Calculated properties

r2SCAN predicts that Cd2Sn2PSb3 in C2 has a lattice constant a of 14.05 Å, a lattice constant b of 6.436 Å, a lattice constant c of 6.376 Å, a density of 5.512 g/cm³, a mean distance to the nearest neighbour of 2.665 Å and a β of the conventional cell of 116.2 °.
r2SCAN predicts that the Cu_{Mg} defect in InAuMg2 in P4/mmm (1/16 substitution) has a lattice constant a of 3.305 Å, a lattice constant c of 7.241 Å, a mean distance from the doped site to its 13 nearest neighbours of 3.023 Å and a change in volume per atom of -1.893 %.
r2SCAN gives Al3In4As4P3 in R3m (external pressure of 6 GPa) a lattice constant a of 4.020 Å, a lattice constant c of 69.30 Å, a density of 4.790 g/cm³, a mean distance to the nearest neighbour of 2.439 Å, a shortest distance from P to its first shell of neighbours of 2.307 Å and a longest distance from P to its first shell of neighbours of 2.510 Å.
r2SCAN predicts that BaSr4O5 in C2/m has a lattice constant a of 12.30 Å, a lattice constant b of 3.698 Å, a lattice constant c of 9.095 Å, a density of 5.242 g/cm³, a mean distance to the nearest neighbour of 2.554 Å and a β of the conventional cell of 119.6 °.
r2SCAN+D3(BJ) gives Ta4Sn4TeSe3 in I4mm (under biaxial strain of +1% in the (001) plane) a lattice constant a of 5.399 Å, a lattice constant c of 19.28 Å, a density of 9.240 g/cm³, a mean distance to the nearest neighbour of 2.769 Å, a shortest distance from Ta to its first shell of neighbours of 2.679 Å and a longest distance from Ta to its first shell of neighbours of 3.243 Å.
r2SCAN gives Nb2GaScO8 in P-1 (under biaxial strain of +1.5% in the (010) plane) a lattice constant a of 4.795 Å, a lattice constant b of 5.558 Å, a lattice constant c of 10.20 Å, a density of 5.234 g/cm³, a mean distance to the nearest neighbour of 1.940 Å and a shortest distance from Ga to its first shell of neighbours of 1.973 Å.
r2SCAN gives Al5Ba5Si in P-6m2 a lattice constant a of 5.986 Å and a lattice constant c of 11.13 Å.
r2SCAN gives AlGaCu2S4 in I-42m a lattice constant a of 5.249 Å, a lattice constant c of 10.70 Å, a density of 3.964 g/cm³ and a mean distance to the nearest neighbour of 2.282 Å.
r2SCAN gives Fe2SrPAs in I4mm a lattice constant a of 3.843 Å, a lattice constant c of 11.60 Å, a density of 5.914 g/cm³, a mean distance to the nearest neighbour of 2.408 Å and a mean distance from Sr to its 22 nearest neighbours of 3.510 Å.
r2SCAN predicts that strontium hexafluorogermanate in Fm-3m has a lattice constant a of 8.411 Å, a density of 3.062 g/cm³, a mean distance to the nearest neighbour of 1.875 Å, a shortest distance from F to its first shell of neighbours of 1.799 Å and a longest distance from F to its first shell of neighbours of 1.799 Å.
r2SCAN gives Co2Ir3Ru2 in C2/m a lattice constant a of 8.805 Å, a lattice constant b of 2.677 Å, a lattice constant c of 7.873 Å, a density of 16.11 g/cm³, a mean distance to the nearest neighbour of 2.588 Å and a β of the conventional cell of 95.15 °.
HSE06 predicts that kesterite SnCu2BeSe4 has a lattice constant a of 5.624 Å, a lattice constant c of 11.00 Å, a density of 5.450 g/cm³, a mean distance to the nearest neighbour of 2.335 Å and a mean distance from Se to its 4 nearest neighbours of 2.422 Å.
r2SCAN+rVV10 gives ZrSn3SSe7 in Cm a lattice constant a of 25.62 Å, a lattice constant b of 3.801 Å, a lattice constant c of 6.616 Å, a density of 5.493 g/cm³, a mean distance to the nearest neighbour of 2.668 Å and a β of the conventional cell of 104.5 °.
MS2 gives anti-La2O3-type Mg3Sb2 a lattice constant a of 4.558 Å and a lattice constant c of 7.211 Å. Experimentally, Mg3Sb2 (P-3m1) has a = 4.57, c = 7.23 Å (La2O3 type (D5_2)).
r2SCANh predicts that Pb2O3 in P21/c has a lattice constant a of 7.585 Å, a lattice constant b of 5.647 Å, a lattice constant c of 7.855 Å and a cell angle β of 113.03 degrees.
PBEsol predicts that YGG (yttrium gallium garnet) has a lattice constant a of 12.260 Å. As measured, it has a = 12.273 Å (diffraction).
r2SCAN predicts that NbHfF6 in Fm-3m (under biaxial strain of -0.5% in the (111) plane) has a lattice constant a of 8.283 Å, a density of 4.506 g/cm³, a mean distance to the nearest neighbour of 2.026 Å, a shortest distance from F to its first shell of neighbours of 2.012 Å, a longest distance from F to its first shell of neighbours of 2.130 Å and a strain normal to the (111) plane of 1.058 %.
PBEsol gives CoIr2Nb in Cmcm a lattice constant a of 5.422 Å, a lattice constant b of 9.327 Å, a lattice constant c of 4.333 Å, a density of 16.25 g/cm³ and a mean distance to the nearest neighbour of 2.633 Å.
r2SCAN+rVV10 gives GeBi2Te4 in R-3m a lattice constant a of 4.335 Å, a lattice constant c of 41.88 Å, a density of 7.315 g/cm³ and a mean distance to the nearest neighbour of 3.027 Å. As measured, it has a = 4.322 Å (trigonal) and a density of 7.512 g/cm³ (trigonal, calculated from X-ray cell).
PBEsol predicts that 4H-zinc sulfide has a lattice constant a of 3.787 Å, a lattice constant c of 12.40 Å, a density of 4.204 g/cm³ and a mean distance to the nearest neighbour of 2.320 Å. As measured, it has a = 3.81, c = 12.46 Å (4H). As measured, ZnS (phase not stated) has a density of 4100 kg/m³ (Ag-activated scintillator).
PBEsol gives Gd3CdO in R-3m (-3% [0001] uniaxial strain) a lattice constant a of 6.793 Å, a lattice constant c of 8.050 Å, a density of 9.294 g/cm³, a mean distance to the nearest neighbour of 2.565 Å, a shortest distance from Cd to its first shell of neighbours of 3.323 Å and a longest distance from Cd to its first shell of neighbours of 3.397 Å.
HSE06 gives Mg6Ca3Sb2PAs3 in P31m a lattice constant a of 7.684 Å, a lattice constant c of 7.246 Å, a density of 3.430 g/cm³ and a mean distance to the nearest neighbour of 2.740 Å.
r2SCAN predicts that AlMoTi2N2 in Imm2 (external pressure of 12 GPa) has a lattice constant a of 4.090 Å, a lattice constant b of 4.079 Å, a lattice constant c of 8.158 Å, a density of 6.019 g/cm³, a mean distance to the nearest neighbour of 1.989 Å and a shortest distance from Ti to its first shell of neighbours of 2.011 Å.
r2SCAN predicts that the Sb_{Ga} defect in zinc-blende gallium arsenide in F-43m (12.5% Sb doping) has a lattice constant a of 5.785 Å, a mean distance from the doped site to its 4 nearest neighbours of 2.706 Å and a change in volume per atom of 6.375 %.